First-principles data

At the r2SCAN+rVV10 level, InCl4 (space group C2/m) shows a computed minimum vertical gap between the valence and conduction bands of 3.03 eV. At the r²SCAN level, ZnGeP2 (space group P-4m2) shows a shear modulus μ of 55.1 GPa, a Young's modulus (Y) of 136 GPa, a Poisson's ratio of 0.23, a density ρ of 4.18 g/cm³, a B of 84.8 GPa and a universal elastic anisotropy (A$_U$) of 0.46. When ZnGeP2 (I-42d) is measured, the bulk modulus is 79 GPa (energy-dispersive x-ray diffraction in a diamond anvil cell). When ZnGeP2 (chalcopyrite, I-42d) is measured, the density is 4.17 g/cm³. At the HSE06 + SOC level, electrons in C16H24AgKN4O12 (space group I4/m) (remark: The electrons are so heavy that they may hop rather than move in bands, which the calculation assumes) shows a thermoelectric power at 900 K and a carrier density of 1e+18 cm⁻³ of -710 μV K⁻¹ and a thermoelectric power at 900 K and a carrier density of 1e+19 cm⁻³ of -511 μV K⁻¹. At the r²SCAN level, a (001)-oriented surface of lanthanum hypophosphite (space group P-1) (outermost layer O, subsurface H$_2$P and H) shows an outward displacement of the outermost O atoms relative to the slab centre of -1.40 Å. At the r²SCAN level, HgCu$_2$SiS$_4$ (space group Pmn2$_1$) shows a shear modulus μ of 30.4 GPa, a Young's modulus (Y) of 80.8 GPa, a Poisson's ratio of 0.33, a density ρ of 5.23 g/cm³, a B of 79.1 GPa and a universal elastic anisotropy (A$_U$) of 0.26. Experiment gives it a density of 5.2271 g/cm³ (orthorhombic, X-ray density). At the r2SCAN + SOC level, n-type conduction in Y$_2$SiP$_4$O$_{15}$ (space group P2$_1$2$_1$2) shows a maximum PF/τ at 300 K of 3.1 ×10¹⁰ W/(m K² s), a maximum PF/τ at 600 K of 8.2 ×10¹⁰ W/(m K² s) and a maximum PF/τ at 900 K of 14 ×10¹⁰ W/(m K² s). According to SevenNet-0 (machine-learned potential), MgY2Ni9 (space group R3m) (+0.75% biaxial strain in the (10-10) plane) has a mean atomic volume of 14 Å³ per atom. According to r²SCAN, AlAsGaIn2PSb2 (space group Cm) has a hole effective mass (harmonic mean over directions) of 0.116 mₑ, a max. Γ phonon freq. (computed cell) of 349.9 cm⁻¹ and an enthalpy of mixing ΔH$_{mix}$ from the Cm end members In$_2$GaAlAs$_3$P and In$_2$GaAlSb$_3$P of 0.551 meV atom⁻¹. At the r²SCAN level, Cu$_3$Sc$_2$Ca (space group P4/mmm) shows a hyperbolic bandwidth of 0.00 eV and an avg. Im ε$_{inter}$ for λ from 800 to 2500 nm of 25. According to r²SCAN, Li8ThO6 (space group R-3) has an average Bader charge of Li of 0.88 e, an average Bader charge of Th of 2.61 e and an average Bader charge of O of -1.61 e. According to r²SCAN, AlCu$_4$Ti (space group Cmmm) has a g(E$_F$) of 0.31 per eV per atom. According to r2SCAN+D3(BJ), ZnThBr6 (space group C2/m) has a ⟨d$_{NN}$⟩ (Zn site, 6-fold coordination) of 2.634 Å.